Computed values

crystal & symmetry & case & measured & method & remark & result \\
\hline
rhombohedral Sb & R-3m & at 0.5 GPa & - & PBEsol & doubtful & density of states N(E) averaged over approximately E$_{F}$ ± 0.2 eV 0.088 states/eV per atom; intraband plasma frequency ω$_{p}$ (isotropic average) 2.565 eV; unscreened plasma energy in the basal plane 2.833 eV; (ρλ)_avg over directions 70.01 10⁻¹⁶ Ω m²; basal-plane resistivity scaling figure of merit (ρ$_{0λ}$) 59.24 10⁻¹⁶ Ω m²; ρλ along the c-axis 110.0 10⁻¹⁶ Ω m² \\
GdC2 & I4/mmm & (110) surface, 10.4 Å film & - & PBEsol & not the ground state & density of states N(E) averaged over approximately E$_{F}$ ± 0.2 eV 0.404 states/eV per atom; spin polarisation near the Fermi level -31.05 %; maximum local spin moment 6.748 μB \\
STaTe & R3m, no. 160 & sheet, 2 monolayers & - & r2SCAN+D3(BJ) & - & density of states N(E) averaged over approximately E$_{F}$ ± 0.2 eV 0.899 states/eV per atom \\
NaCl-type SSc & - & +1.6% uniaxial strain parallel to [001] & - & LDA & - & density of states N(E) averaged over approximately E$_{F}$ ± 0.2 eV 0.522 states/eV per atom; Fermi velocity averaged over the Fermi surface 7.234 10⁵ m/s \\
VNb2CN2 & I4/mmm & on the lattice of ZrNb2CN2 & - & r²SCAN & - & density of states N(E) averaged over approximately E$_{F}$ ± 0.2 eV 0.559 states/eV per atom; intraband plasma frequency ω$_{p}$ (isotropic average) 6.438 eV; unscreened plasma energy in the basal plane 7.781 eV; unscreened plasma frequency along c 1.801 eV; (ρλ)_avg over directions 7.113 10⁻¹⁶ Ω m²; basal-plane resistivity scaling figure of merit (ρ$_{0λ}$) 4.880 10⁻¹⁶ Ω m² \\
AlAuOSe & P4/nmm, no. 129 & - & - & PBEsol & - & density of states N(E) averaged over approximately E$_{F}$ ± 0.2 eV 0.127 states/eV per atom \\
intermetallic RuRhAgAl & F-43m, no. 216 & - & - & LDA & - & density of states N(E) averaged over approximately E$_{F}$ ± 0.2 eV 1.131 states/eV per atom; Fermi velocity averaged over the Fermi surface 2.940 10⁵ m/s \\
intermetallic TiNbMoRh & F-43m, no. 216 & - & - & r²SCAN & - & density of states N(E) averaged over approximately E$_{F}$ ± 0.2 eV 0.446 states/eV per atom; Fermi velocity averaged over the Fermi surface 3.582 10⁵ m/s; Hill-averaged shear modulus G$_{H}$ 94.20 GPa; polycrystalline Young's modulus (Hill) 246.7 GPa; elastic modulus C$_{11}$ 397.3 GPa; elastic modulus C$_{12}$ 125.1 GPa \\
rhodium oxide RhO$_{2}$ & P4$_{2}$/mnm, no. 136 & under biaxial strain of -3% in the (110) plane & - & PBEsol & - & density of states N(E) averaged over approximately E$_{F}$ ± 0.2 eV 0.556 states/eV per atom; intraband plasma frequency ω$_{p}$ (isotropic average) 3.750 eV; (ρλ)_avg over directions 11.26 10⁻¹⁶ Ω m²; total energy per atom referenced to zero strain 40.80 meV/atom; mean biaxial stress (tension positive) -22.57 GPa \\
B2 RhY & - & - & - & LDA & - & density of states N(E) averaged over approximately E$_{F}$ ± 0.2 eV 0.525 states/eV per atom; Fermi velocity averaged over the Fermi surface 4.840 10⁵ m/s \\
iridium nickel silicide IrNiSi$_{2}$ & Pmn2$_{1}$, no. 31 & (100) face, 7.0 Å thin film & - & r²SCAN & - & density of states N(E) averaged over approximately E$_{F}$ ± 0.2 eV 0.465 states/eV per atom \\
rock-salt ZrN & Fm-3m & at 10 GPa & ZrN (Fm-3m): plasma energy = 7.35 eV (film, 295 K, Drude-Lorentz fit to published optical spectra) & PBEsol & - & density of states N(E) averaged over approximately E$_{F}$ ± 0.2 eV 0.313 states/eV per atom; Fermi velocity averaged over the Fermi surface 10.69 10⁵ m/s; intraband plasma frequency ω$_{p}$ (isotropic average) 9.157 eV; (ρλ)_avg over directions 6.426 10⁻¹⁶ Ω m² \\
titanium tantalum nitride TiTa$_{2}$N$_{3}$ & P-6m2, no. 187 & - & - & PBE & - & density of states N(E) averaged over approximately E$_{F}$ ± 0.2 eV 0.456 states/eV per atom \\
calcium nickel phosphide CaNi$_{2}$P$_{2}$ & I4/mmm, no. 139 & - & - & r²SCAN & - & density of states N(E) averaged over approximately E$_{F}$ ± 0.2 eV 0.418 states/eV per atom; intraband plasma frequency ω$_{p}$ (isotropic average) 4.703 eV; unscreened plasma energy in the basal plane 4.380 eV; unscreened plasma frequency along c 5.290 eV; (ρλ)_avg over directions 12.23 10⁻¹⁶ Ω m²; basal-plane resistivity scaling figure of merit (ρ$_{0λ}$) 13.65 10⁻¹⁶ Ω m² \\
tantalum niobium carbide TaNbC$_{2}$ & P-6m2, no. 187 & (11-20) face, 5.5 Å thin film & - & PBE & doubtful & density of states N(E) averaged over approximately E$_{F}$ ± 0.2 eV 0.260 states/eV per atom \\
InGaSb2 & P4/mmm & - & - & r2SCAN+rVV10 & - & density of states N(E) averaged over approximately E$_{F}$ ± 0.2 eV 0.576 states/eV per atom \\
hafnium ruthenium palladium silicide HfRuPdSi$_{2}$ & I-4m2, no. 119 & - & - & PBEsol & - & density of states N(E) averaged over approximately E$_{F}$ ± 0.2 eV 0.395 states/eV per atom; Hill-averaged shear modulus G$_{H}$ 87.02 GPa; polycrystalline Young's modulus (Hill) 228.2 GPa; elastic modulus C$_{11}$ 295.4 GPa; elastic modulus C$_{12}$ 158.7 GPa; elastic modulus C$_{13}$ 140.1 GPa \\
tin sulfide SnS & P4$_{2}$/mmc, no. 131 & - & - & revPBE & - & density of states N(E) averaged over approximately E$_{F}$ ± 0.2 eV 0.483 states/eV per atom; Fermi velocity averaged over the Fermi surface 4.934 10⁵ m/s \\
tetragonal CsO2 & I4/mmm & +2% biaxial strain in the (110) plane & - & PBE & - & density of states N(E) averaged over approximately E$_{F}$ ± 0.2 eV 2.235 states/eV per atom; Fermi velocity averaged over the Fermi surface 0.853 10⁵ m/s \\
TaVMoC2 & R3m & - & - & PBEsol & - & density of states N(E) averaged over approximately E$_{F}$ ± 0.2 eV 0.625 states/eV per atom; Hill-averaged shear modulus G$_{H}$ 146.3 GPa; polycrystalline Young's modulus (Hill) 374.9 GPa; elastic modulus C$_{11}$ 486.7 GPa; elastic modulus C$_{12}$ 132.7 GPa; elastic modulus C$_{13}$ 218.2 GPa \\
NbPSe (100) surface & Immm, no. 71 & 6.9 Å thin film & - & PBE & - & density of states N(E) averaged over approximately E$_{F}$ ± 0.2 eV 0.606 states/eV per atom \\
intermetallic NbAgCuAl & P4mm, no. 99 & - & - & PBEsol & - & density of states N(E) averaged over approximately E$_{F}$ ± 0.2 eV 0.300 states/eV per atom; Fermi velocity averaged over the Fermi surface 6.443 10⁵ m/s; Hill-averaged shear modulus G$_{H}$ 66.15 GPa; polycrystalline Young's modulus (Hill) 173.1 GPa; elastic modulus C$_{11}$ 242.3 GPa; elastic modulus C$_{12}$ 96.39 GPa \\
nickel carbide Ni$_{2}$C & I4/mcm, no. 140 & lattice fixed to that of Ni$_{2}$B & - & PBEsol & - & density of states N(E) averaged over approximately E$_{F}$ ± 0.2 eV 0.534 states/eV per atom; intraband plasma frequency ω$_{p}$ (isotropic average) 3.456 eV; unscreened plasma energy in the basal plane 3.701 eV; unscreened plasma frequency along c 2.905 eV; (ρλ)_avg over directions 13.68 10⁻¹⁶ Ω m²; basal-plane resistivity scaling figure of merit (ρ$_{0λ}$) 11.79 10⁻¹⁶ Ω m² \\
CsCl-type CuY & - & lattice fixed to that of YAg & - & r²SCAN & - & density of states N(E) averaged over approximately E$_{F}$ ± 0.2 eV 0.619 states/eV per atom; Fermi velocity averaged over the Fermi surface 5.764 10⁵ m/s \\